Simulation summary

[r2SCAN] AlIn3N4 [P-43m]: speed of sound (longitudinal, polycrystalline) = 6.283 km s⁻¹, transverse sound velocity v_t of the polycrystalline aggregate = 3.310 km s⁻¹, θ_D from the mean sound velocity = 455.6 K
[r2SCAN] tetragonal Nb3Te2 [I4/mmm], (001)-oriented surface: E_vac − E_F = 3.9 eV
[PBEsol] In2Al5As4P3 [R3m] (remark: without LO-TO splitting): highest phonon wavenumber at q = 0 (without LO–TO splitting) = 441 cm^-1
[r2SCAN] cubic ScIrPdSn [F-43m]: stiffness coefficient c11 = 179 GPa, stiffness coefficient c12 = 160 GPa, stiffness coefficient c44 = 77.8 GPa
[r2SCAN+U] monoclinic FeP3O11 [C2/c], (11-1)-oriented surface, O-terminated, with a half layer of O, O, P, a half layer of O, O, O and P beneath, from the bulk band edges: surface IP = 9.7 eV
[HSE06] monoclinic Sr3P14 [P21/c], S dopant on a P site (S_P), site 4e at 0.43 0.55 0.82: donor level (0/1+) above E_v = 1.67 eV, donor level (0/1+) below E_c = 0.87 eV, acceptor level (1-/0) above E_v = 1.72 eV, acceptor level (1-/0) below E_c = 0.82 eV
[HSE06] amorphous HfO2, Mn on Hf's site (remark: this method missed its lab check; a learned potential made the glass): standard deviation of the site distribution of vertical levels for the +1 to 0 transition, referenced to the valence band top = 1.00 eV, standard deviation of the site distribution of vertical levels for the 0 to -1 transition, referenced to the valence band top = 0.27 eV, standard deviation of the site distribution of vertical levels for the -1 to 0 transition, referenced to the valence band top = 0.27 eV, standard deviation of the site distribution of vertical levels for the -1 to -2 transition, referenced to the valence band top = 0.32 eV, standard deviation of the site distribution of vertical levels for the -2 to -1 transition, referenced to the valence band top = 0.52 eV
[HSE06+D3] C6H14O5 [C2], at 3 GPa: calculated smallest direct gap = 7.978 eV, directionally averaged hole effective mass (harmonic mean) = 1.844 m_0
[r2SCAN+U] orthorhombic La4NiO8 [Cmmm]: cell volume per atom = 14 Å3/atom
[r2SCAN+rVV10] cubic ordered Mg0.25Cd0.75S [P-43m], (110)-oriented surface: surface energy σ = 0.6 J/m2
[r2SCAN+rVV10] Mn2Cl2BrI [Cm], Ag substituting for Mn (next to 3 Br and 3 Cl), 1 in 8: substitutional energy = 2.9 eV
[PET-OMAD-S (machine-learned potential)] rhombohedral Ir3Sn4 [R-3m]: elastic constant C44 = 78.89 GPa, Voigt-Reuss-Hill Poisson ratio ν_VRH = 0.347, speed of sound (longitudinal, polycrystalline) = 4.101 km s⁻¹, transverse sound velocity v_t of the polycrystalline aggregate = 1.986 km s⁻¹, θ_D from the mean sound velocity = 244.4 K
[optB88-vdW] triclinic LiS8 [P-1] (remark: doubtful: the cells may differ in a second way, such as a distortion that only some of them made, so their differences needn't come from the stated change): frequency of the lowest Γ-point optical mode (negative values denote imaginary frequencies) = 59.67 cm^-1
[PBEsol on HSE06 bands] geikielite (MgTiO3) [R-3], n-type conduction (remark: At their thermal speed the carriers would travel less than 0.5 nm between collisions, so transport in bands, which the calculation assumes, doesn't hold): 300 K charge-carrier drift mobility parallel to the a-axis = 2.5 cm²/Vs, 300 K charge-carrier drift mobility parallel to the c-axis = 0.92 cm²/Vs
[r2SCAN] SrSc4Zn5 [P4/mmm]: ρλ figure of merit along the worst transport axis = 51.5 ×10⁻¹⁶ Ω m²
[r2SCAN] monoclinic Li2CuO2 [C2/m]: bulk modulus B_0 = 99 GPa
[r2SCAN+D3(BJ)] C5H4F2OS2 [C2/c] (remark: doubtful): electron band mass = 2.19 m_0
[r2SCAN+rVV10] orthorhombic BaSn2Sb2 [Pnma]: total magnetic moment per atom = 0.0 μB per atom
[r2SCAN] tetragonal ordered ZnGe0.5Si0.5N2 [I-42m], at 300 K: lattice thermal conductivity along the a axis within a single 100 nm grain = 20 W/(m·K), single-grain lattice thermal conductivity κ_l (b axis, 100 nm grain) = 20 W/(m·K), lattice thermal conductivity κ_L of an individual 100 nm crystallite along the c axis = 14 W/(m·K)
[HSE06] trigonal B4N3As [P3m1], +2.4% biaxial strain in the (0001) plane: density of states N(E) averaged over approximately E_F ± 0.2 eV = 0.048 states/eV per atom
[r2SCAN+U shifted to the HSE06 gap] triclinic MgMn5Ti(PO4)6 [P1]: calculated onset–gap separation (E_onset − E_gap) = 0.55 eV, direct absorption onset at α = 10 μm⁻¹ = 2.62 eV, absorption coefficient at 589 nm from direct transitions = 0.00 per μm, ideal solar cell efficiency for a 0.5 μm thick absorber with direct absorption only = 6.3 %
[r2SCAN shifted to the HSE06 gap] monoclinic Sn3(P2O7)2 [P21/c]: static refractive index n(0) = 1.73, high-frequency dielectric constant = 3.00, refractive index at 589 nm = 1.76, birefringence Δn at long wavelengths = 0.011, optical birefringence at 589 nm = 0.012, Abbe no. = 35
[r2SCAN] tetragonal Nb2Ni4Al3Ge3 [I4/mmm], at 10 GPa: calculated band-gap energy = 0.0 eV
[r2SCAN] WCr4Ga [F-43m]: bulk modulus B_0 = 251 GPa
[rVV10] zinc-blende ZnTe: elastic constant C33 = 61.8 GPa, elastic constant C44 = 28.7 GPa, elastic constant C66 = 28.7 GPa; vs observed: C44 32.1 GPa
[r2SCAN+rVV10] cubic YIrBi [F-43m]: mean Bader basin volume V_Bader of Y = 15.6 Å^3, mean Bader basin volume V_Bader of Ir = 28.1 Å^3, mean Bader basin volume V_Bader of Bi = 29.2 Å^3
[r2SCAN+rVV10] a-Ge–Si–Te (42 at.% Ge, 22 at.% Si and 36 at.% Te) (remark: a learned potential made the glass): ε_∞ = 16.5, ε_s = 22.2
[r2SCAN] KMn5Se8 [C2/m]: total magnetic moment per atom = 1.4 μB per atom
[r2SCAN] trigonal BaGeTeO6 [P312], at 600 K: median speed of heat-carrying phonons along the lowest-κ direction = 1.9 km s⁻¹, median τ of heat-carrying phonons along the direction of lowest κ = 7.1 ps
[DD-RSH-CAM] orthorhombic SiC [Pmn21]: calculated band-gap energy = 3.4 eV; vs observed: SiC (4H, P63mc): band gap 3.26 eV (indirect)
[r2SCAN+rVV10] monoclinic Zr3(P2S6)2S2 [C2/m]: shear modulus G = 11 GPa, elastic modulus = 26 GPa
[r2SCAN with spin–orbit coupling] VFeNiRu [Pmmm]: magneto-crystalline anisotropy energy density K_MCA = 1.04 MJ/m³, MAE = 0.16 meV per magnetic atom, anisotropy field B_a = 4.5 T, κ (magnetic hardness) = 1.97, upper bound on (BH)_max = 66 kJ/m³, spin part of the magnetisation = 0.58 T